When electrons as charge carriers in ordered Ba0.5Sr0.5BiO3 (space group #4) is calculated with HSE06 + spin-orbit coupling, the S (900 K, doping 1e+18 cm⁻³) is -524 uV/K, the S (900 K, doping 1e+19 cm⁻³) is -365 uV/K, the S (900 K, doping 1e+20 cm⁻³) is -199 uV/K and the S (900 K, doping 1e+21 cm⁻³) is -82 uV/K.
When HfS2 (0001) with a SrSe (100) overlayer is calculated with r2SCAN+rVV10 with HSE06 band edges, the ΔEv (SrSe relative to HfS2) is 1.43 eV and the ΔEc (SrSe relative to HfS2) is 2.52 eV.
We ran r2SCAN with HSE06 band edges on the hydrogen interstitial (H_i) in ordered ZnGeAs0.5P1.5 (space group #5) (growth conditions giving the lowest defect formation energy) and found that its formation energy E_f of the defect with charge +1 for a Fermi level at the top of the valence band is 0.94 eV and its formation energy E_f of the defect with charge -1 for a Fermi level at the top of the valence band is 3.13 eV.
When a substitutional tungsten impurity at the hafnium site next to interstitial oxygen (W_Hf–O_i) in baddeleyite-type HfO2 is calculated with r²SCAN (remark: W_Hf–O_i(-2) is lower with its parts further apart), the E_bind (isolated defects minus complex) for W_Hf^{0} + O_i^{2-} ⇌ (W_Hf–O_i)^{2-} is -0.19 eV.
Experiment gives TiOBr (Pmmn) a volume of 18.77 Å³/atom (diffraction). When TiOBr (space group #59) is calculated with HSE06+D3, the average volume per atom is 18.1 Å3/atom.
We ran r2SCAN with HSE06 band edges on interstitial O in BaNbSbO6 (space group P-31c) (in the growth that favours it most) and found that its defect formation energy at mid-gap is 1.77 eV.
When FePd2Pt8 (space group #12) is calculated with r²SCAN, the Fe 3d contribution to N(EF) in states per eV per Fe atom is 0.32, the Pd 4d contribution to N(EF) in states per eV per Pd atom is 0.95 and the Pt 5d contribution to N(EF) in states per eV per Pt atom is 1.00.
When the Ir (100)/CaMnO3 (010) interface is calculated with r2SCAN+rVV10, the minimum distance across the interface d_min is 1.98 Å and the interface dipole barrier is -0.62 eV.
We ran r²SCAN on Cu2MnGeSe4 (space group #31) (temp. 300 K) and found that its frequency at which the normalised accumulated lattice thermal conductivity reaches 50% is 29 cm^-1 and its frequency at which the normalised accumulated lattice thermal conductivity reaches 90% is 76 cm^-1.
We ran r²SCAN on Ti3Cr2Ge3 (space group #193) and found that its formation energy from the elements is -0.47 eV/atom.
We ran r2SCAN+rVV10 on Ba2Sr2Bi2O (space group #139) and found that its average volume per atom is 34.6 Å3/atom.
We ran r2SCAN+rVV10 on the bcc W (110)/InGaZnO4 (11-20) interface and found that its minimum distance across the interface d_min is 1.92 Å and its interface dipole barrier is 1.06 eV.
We ran HSE on Li4NpTa3N8 (space group R-3m) and found that its theoretical Eg is 0.95 eV.
When MgPd14Ag (space group #38) is calculated with r²SCAN, the Pd 4d contribution to N(EF) in states per eV per Pd atom is 1.09 and the Ag 4d contribution to N(EF) in states per eV per Ag atom is 0.082.
When the Ba4As2O (001)/MgS (100) interface, fit 2 is calculated with r2SCAN+rVV10, the interface separation energy is 0.482 J/m², the minimum distance across the interface d_min is 2.68 Å and the interface dipole barrier is -0.902 eV.
We ran r²SCAN on LaPdIrO6 (space group P-31c) and found that its electron effective mass is 18.00 m_e.